Simulation summary

| formula | space group | functional | formation enthalpy [eV/atom] | experiment |
|---|---|---|---|---|
| TaCaBO5 | C2/c | DFT (r2SCAN) | -3.04 | - |
| ZrHfCO | P3m1 | DFT-PBE | -1.74 | - |
| NdCsTe2 | P63/mmc | DFT-PBE | -1.42 | - |
| CuY | Pm-3m | DFT-PBE | -0.26 | formation enthalpy = -39 kJ/mol |
| Ru5V2HfGe2 | R-3m | DFT (r2SCAN) | -0.49 | - |
| In4Zr3 | P4/mbm | DFT (r2SCAN) | -0.24 | - |
| Zr5Ge3 | P63/mcm | DFT (r2SCAN) | -0.87 | - |
| NbCsO3 | P21/c | DFT (r2SCAN) | -2.73 | - |
| MnFeO4H2 | Fdd2 | r2SCAN+U | -1.56 | - |
| SrIF | P4/nmm | vdW-DF3-opt2 | -2.98 | - |
| V2ScBiO8 | I-4m2 | r2SCAN+rVV10 | -2.63 | - |
| MgLi2SiO4 | Pc | DFT (r2SCAN) | -2.82 | - |
| Ag3Li4Ge | Pmmn | DFT (r2SCAN) | -0.19 | - |
| Al5Cu2Mn9 | I4/mmm | DFT (r2SCAN) | -0.23 | - |
| MoSiC2 | P-4m2 | DFT-PBEsol | 0.27 | - |
| ScLi2RbSb2 | P-3m1 | DFT (r2SCAN) | -0.83 | - |
| Be2LaN2 | I4/mcm | DFT (r2SCAN) | -1.23 | - |
| LiAl3 | P63/mmc | DFT (r2SCAN) | -0.06 | - |
| B3 MgTe | - | DFT (r2SCAN) | -1.06 | MgTe (P63mc): formation enthalpy = -208 kJ/mol (powder, tabulated experimental enthalpy) |
| SbHCO | Pmn21 | DFT (r2SCAN) | 0.09 | - |
| LuYB2O6 | R-3 | DFT (r2SCAN) | -3.33 | - |
| ScHoB4 | P6/mmm | DFT (r2SCAN) | -0.78 | - |
| NiSiP | P21/c | DFT-PBE | -0.35 | - |
| PbSrS2 | R-3m | DFT (r2SCAN) | -1.55 | - |